First-principles data

[r2SCAN] Al₂Sn(BO₃)₂F₂ in No. 141, at 600 K: lattice thermal conductivity along the a axis within a single 100 nm grain = 1.9 W/m·K, intragranular κ_lat along the b axis (grain size 100 nm) = 1.9 W/m·K, phonon thermal conductivity in the c direction inside one 100 nm grain = 1.6 W/m·K
[r2SCAN] CuAu₁₂Zn₃ in No. 123: electronic density of states at the Fermi level N(EF) = 0.31 per eV per atom
[r2SCAN+rVV10] Al₂O₃(0001) [R3̄c] on GeSb₂Te₄(0001) [R3̄m]: work of separation W_sep = 0.384 J/m², shortest nearest-neighbour distance across the interface = 2.90 Å, interface dipole (ID) = 0.692 eV
[HSE06] ordered Hf₀.₅Zr₀.₅O₂ in No. 7, pair made of a substitutional lanthanum impurity at the hafnium site and a substitutional magnesium impurity at the hafnium site, an ordered alloy (remark: the host may rearrange around La_Hf–Mg_Hf(+1); the host may rearrange around Mg_Hf(+1); a lower state of Mg_Hf(+1) may be missing): pairing energy for La_Hf⁰ + Mg_Hf¹⁺ ⇌ (La_Hf–Mg_Hf)¹⁺ (energy released on pairing) = 1.15 eV
[r2SCAN] Ca₂TiSiO₆ in No. 225: volumetric elastic modulus = 218 GPa [lab value: bulk modulus = 185 GPa (in situ X-ray diffraction equation of state)]
[r2SCAN] AgIn(SeO₄)₂ in No. 12: r2SCAN phonon thermal conductivity in the a direction at 300 K from Boltzmann transport theory = 0.94 W/m·K, κph(300 K) parallel to b from the Peierls–Boltzmann equation at the r²SCAN level = 1.67 W/m·K, κph ∥ c (300 K, BTE, r2SCAN) = 0.80 W/m·K, Λ at κ_cum/κL = 0.5 (r2SCAN phonon BTE, 300 K) = 3.0 nm, κL (avg., isotopically pure, 300 K, r2SCAN-BTE) = 1.14 W/m·K, 4-phonon to total scattering rate ratio for heat-carrying modes (phonon BTE, r2SCAN, 300 K) = 28.8 %
[r2SCAN+rVV10 with HSE06 band edges] P3121 BaZnO2(0001) on Pmc21 ScAlN2(100) [wurtzite (11-20)]: ΔEv (film relative to the substrate) = -1.30 eV, ΔEc (film relative to the substrate) = -1.53 eV
[r2SCAN] amorphous iron-silicon-boron-phosphorus (80 at.% Fe, 7 at.% Si, 8 at.% B and 5 at.% P) (remark: a learned potential made the glass): harmonic lattice specific heat CV at 500 K = 0.483 J/(g K), harmonic lattice specific heat CV at 600 K = 0.490 J/(g K)
[SevenNet-0 (machine-learned potential)] Mg₉InSn₂ in No. 123: lowest optical phonon frequency at Γ (imaginary shown as negative) = 39.68 cm-1
[r2SCAN] V₆Rh₅Pt in No. 71: net spin moment = 0.0 Bohr magnetons per atom
[HSE06] Sr7Ti6Ir2VO24 in P1 (remark: the magnetic order is undecided): net spin moment = 0.0 Bohr magnetons per atom
[r2SCAN] Cs2KRh(CN)6 in P21/c, (001) surface, ending in N over half a plane of Cs and C: E_surf = 0.2 J/m²
[r2SCAN + SOC] Ba₅As₂OS in No. 36 (remark: The undoped crystal's own electrons and holes change the coefficient by 10 μV/K or more up to 10¹⁸ per cm³ at 900 K, and the second set's often at heavier doping and lower temperature too. Those values hang on the gap, and on giving electrons and holes the same relaxation time. r2SCAN usually makes a gap too narrow. HSE06 gives these bands a gap of 1.12 eV): intrinsic Saa(600 K) = 62 μV K⁻¹, intrinsic Saa(900 K) = -12 μV K⁻¹, Sb (undoped, 600 K) = 403 μV K⁻¹, Sb (undoped, 900 K) = 349 μV K⁻¹, Seebeck coefficient Sc of the undoped material at 600 K = -429 μV K⁻¹, Seebeck coefficient Sc of the undoped material at 900 K = -368 μV K⁻¹
[r2SCAN] CaO in No. 194, at 600 K: frequency at which the normalised accumulated lattice thermal conductivity for 100 nm crystallites reaches 50% = 167 cm-1, frequency at which the normalised accumulated lattice thermal conductivity for 100 nm crystallites reaches 90% = 277 cm-1
[r2SCANh] BaTaNbO6 in R3: formation energy per atom = -3.2 eV/atom
[r2SCAN] Mg₅MnRh₆ in No. 65: modulus of rigidity = 72.6 GPa, Young's modulus of elasticity = 185 GPa, Poisson's ratio (μ) = 0.27, theoretical density = 7.56 g cm⁻³, bulk modulus = 135 GPa, universal elastic anisotropy index = 0.25
[r2SCAN+rVV10] Rb₃Ho₃US₈ in No. 166: CBM effective mass = 4.70 m_e
[r2SCAN] CaRhIn5 in P4/mmm (remark: metallic, and in good metals electrons carry most of the heat): B/G = 1.84, longitudinal sound velocity = 3.90 km s⁻¹, shear sound velocity = 2.19 km s⁻¹, mean sound speed = 2.44 km s⁻¹, Debye temperature = 254 K, κ_min = 0.57 W/m·K
[r2SCAN] PaAl3 in Pm-3m, (111) surface: E_surf = 1.4 J/m²
[r2SCAN] CsBrF₂ in No. 166, +1.5% biaxial strain in the (0001) plane, other dimensions held: strain energy Es = 1.184 meV atom⁻¹, mean in-plane stress (negative in compression) = 0.510 GPa
[r2SCAN+rVV10] AgGeF₆ in No. 12: CBM effective mass = 9.90 m_e
[r2SCAN] Mg₃BN₃ in No. 123, (211) face, outermost layer half a layer of Mg, subsurface Mg and N: direction-averaged surface stress (tensile positive) = 0.4 N/m
[r2SCAN] Cd₅ZnO₆ in No. 12, (131) face, outermost layer Cd₅ZnO₆, subsurface Cd₅ZnO₆, from the bulk band edges: surface ionization potential (IP) = 4.9 eV
[PET-OMat-S (machine-learned potential)] MnFe₃B₄ in No. 25 (remark: without LO-TO splitting): highest-frequency Γ mode without LO–TO splitting = 742 cm-1
[r2SCAN] BaNi₂Al in No. 10: net spin moment = 0.0 Bohr magnetons per atom
[r2SCAN] SrZn₄Ga₃ in No. 123: Zn 3d orbital occupancy per atom = 10, barycentre of the filled part of the Zn 3d band referenced to the Fermi energy = -7.46 eV, Ga 4s orbital occupancy per atom = 1.5, barycentre of the filled part of the Ga 4s band referenced to the Fermi energy = -6.54 eV, Ga 4p orbital occupancy per atom = 3.2, barycentre of the filled part of the Ga 4p band referenced to the Fermi energy = -2.60 eV
[r2SCAN] LaAl(BO3)2 in R-3, at 300 K: third-order force as a percentage of the second-order force for classical thermal displacements = 13, four-phonon percentage of the total scattering rate of heat-carrying phonons = 11, tunnelling contribution as a percentage of thermal conductivity = 8
[r2SCAN+rVV10] R-3c Al2O3(01-12) on I4/mmm Ba2ZnN2(110): work of separation W_sep = 1.20 J/m², shortest nearest-neighbour distance across the interface = 1.91 Å, interface dipole (ID) = 1.93 eV
[r2SCAN] Sc₃Ni₈Ge in No. 160: perceptual lightness L* = 81, a* = 2, b* = 0.00, chroma C* = 2
[r2SCAN] BaHg₂Tl₂ in No. 136: electronic density of states at the Fermi level N(EF) = 0.42 per eV per atom
[r2SCAN] Sr₂Pt₄Si₂As in No. 119, (112) face: E_surf = 0.9 J/m²
[r2SCAN] YScIrZn in No. 216: calculated band gap with SOC = 0.00 eV